DFT results

- Mg3Pd4Sn (space group I4/mmm, tetragonal): DFT (r2SCAN) cell volume per atom 16.2 Å³ per atom
- CsLiPbCl4 (space group P21/m, monoclinic): r2SCAN+rVV10 electron effective mass mn* (density of states) 2.8 mₑ, effective DOS Nc (T = 300 K) 1.2e+20 per cm³, spacing of the two lowest CBs 0.09 eV, effective mass of a hole (m*h) 2.8 mₑ, hole DOS effective mass 4.6 mₑ, effective density of states at the valence band edge at 300 K 2.5e+20 per cm³
- Ag2CdSnSeS3 (space group Cm): r2SCAN + spin-orbit coupling (remark: The undoped crystal's own electrons and holes change the coefficient by 10 μV/K or more up to 10¹⁸ per cm³ at 600 K and up to 10¹⁹ at 900 K, and the second set's often at heavier doping and lower temperature too. Those values, of which some even have their sign reversed, hang on the gap, and on giving electrons and holes the same relaxation time. r2SCAN usually makes a gap too narrow. HSE06 gives these bands a gap of 1.14 eV) S (undoped, third-best conducting axis, 300 K) -655 uV/K, S (undoped, third-best conducting axis, 600 K) -341 uV/K, S (undoped, third-best conducting axis, 900 K) -237 uV/K
- Ti3SiC2(0001)/Rb2S(111) junction: r2SCAN+rVV10 shortest interfacial contact distance 2.58 Å
- 6H-ZnS (space group P63mc), +1.5% uniaxial strain along [11-20]: SevenNet-l3i5 (machine-learned potential) cell volume per atom 20.4 Å³ per atom [experimental value: unstrained ZnS (10-layer polytype, P63mc): volume = 19.76 Å³/atom (diffraction)]
- Mg2Pd4Au3 (space group C2/m, monoclinic): DFT (r2SCAN) plasma frequency 5.24 eV, square root of the mean-square Fermi velocity 7.90 ×10⁵ m/s, ρ0λ product 14.8 ×10⁻¹⁶ Ω m², ħω_p,min 4.49 eV, max. plasma freq. 6.26 eV, product of resistivity and electron mean free path along the most favourable axis 11.0 ×10⁻¹⁶ Ω m²
- CoCr2Se3S (space group Cm, monoclinic): hybrid DFT (HSE06) calculated bandgap energy 1.48 eV
- Fm-3m HfN(100) on Fm-3m MgO(100): r2SCAN+rVV10 shortest interfacial contact distance 2.36 Å, interface dipole 0.75 eV